Computed values

- Al₃Pt₂ (space group P3̄m1), -0.5% uniaxial strain along [0001]: PBEsol mean ε_trans 0.135 %
- Ti₂BiKO₆ (space group R3): HSE06, of the electrons alone, at long wavelengths birefringence Δn 0.290, refractive index 2.002
- Pt₂ULi₂ (space group I4/mmm): r2SCAN density ρ 12.29 g/cm³, energy relative to competing phases 53 meV atom⁻¹, E_coh 4.62 eV/atom, DOS at EF 0.65 per eV per atom
- PdCaTe (space group F4̄3m): r²SCAN+rVV10 static dielectric constant 14
- MnF2 (space group Fm-3m): HSE06+D3 calculated Eg 5.3 eV [measured: MnF2 (rutile, P42/mnm): band gap 9.0 eV]
- Ag2InSn (space group P4/mmm): PBEsol N(E) within ~0.2 eV of EF 0.342 states/eV per atom, average band velocity magnitude at EF 11.25 10⁵ m/s, C11 97.51 GPa, C12 63.03 GPa, C13 66.02 GPa, C33 106.7 GPa
- potassium hexafluoroarsenate (space group P3m1): HSE06, on the structure from r²SCAN+rVV10, of the electrons alone, at long wavelengths index of refraction calculated with HSE06 1.350, birefringence Δn calculated with HSE06 0.001
- ScRuZn (space group Cmcm): r2SCAN density ρ 7.26 g/cm³, E_coh 4.36 eV/atom, DOS at EF 0.73 per eV per atom
- Fe₂BaO₂Se₂ (space group C2/m): r2SCAN density ρ 4.62 g/cm³, energy relative to competing phases 77 meV atom⁻¹, E_coh 4.68 eV/atom
- KLaC₂O₆ (space group P4̄2₁m): r2SCAN cell volume per atom 16 Å^3/atom
- Li4Mg2Al5H5 (space group R-3m): r²SCAN+rVV10 ΔEf -0.2 eV/atom
- h-ScN (space group P63/mmc): PBEsol (remark: doubtful) average high-frequency dielectric constant 8.425, n_avg (long-wavelength limit, mean over directions) 2.902 [measured: ScN (Fm-3m): electronic permittivity 8.3 (film, spectroscopic ellipsometry), refractive index 2.46]
- IrEu₂Li (space group Fm3̄m): r2SCAN magnetic moment 3.5 μB/atom
- MnHPO4 (space group Cc): r²SCAN+U magnetic moment 0.0 μB/atom
- Ge₂ICl₃ (space group Cm): r²SCAN+rVV10 calculated direct band gap 1.11 eV
- hexagonal close-packed yttrium, +0.5% biaxial strain in the (0001) plane: PBEsol wavenumber of the lowest-lying optical phonon at the Brillouin zone centre (negative if imaginary) 91.01 cm⁻¹, basal-plane resistivity due to electron-phonon scattering at 300 K 68.95 uOhm cm, 300 K lattice-scattering resistivity along c 30.73 uOhm cm, EPC constant λ 0.639, electron mean free path (EMFP) at 300 K 2.283 nm [measured: unstrained Y (P63/mmc): resistivity 71.6 μΩ cm (single crystal, in the basal plane); unstrained Y (α, P63/mmc): resistivity 35.5 μΩ cm (single crystal, along c, 298 K), electron–phonon coupling constant 0.3]
- rucklidgeite (Bi₂PbTe₄), 2D sheet, 2 layers: optB86b-vdW orientationally averaged effective hole mass (harmonic average) 0.681 m_0
- post-perovskite sodium nickel fluoride, element: Na: r2SCAN E_hull after complete Na extraction 80 meV atom⁻¹
- PtSnSe (space group P213): r2SCAN high-frequency relative permittivity 21.84, frequency of the lowest-lying optical mode 84 cm⁻¹, wavenumber of the highest vibrational mode at the Brillouin zone center with TO–LO splitting 207 cm⁻¹, maximum principal refractive index n_max 4.67, average Pt BEC -2.72 e
- PdNaKC₂ (space group P3m1): r2SCAN compression modulus 41 GPa
- AlAgSeS(1 0 1) surface (space group I2₁2₁2₁): band alignment in G0W0 (on r²SCAN's bands) surface G0W0 ionization potential 7.05 eV, EA (G0W0, most stable surface) 4.05 eV
- MnVGe (space group P6̄2m): r2SCAN shear modulus of elasticity 41 GPa, Young's modulus 110 GPa
- NiW (space group Pm3̄m): PBEsol N(E) within ~0.2 eV of EF 1.378 states/eV per atom, average band velocity magnitude at EF 3.158 10⁵ m/s, ħω_p (directional average) 6.411 eV, ρ0λ averaged over transport directions 4.916 10⁻¹⁶ Ω m²
- Hf3ZrOs5Sn (space group R-3m): r2SCAN compression modulus 234 GPa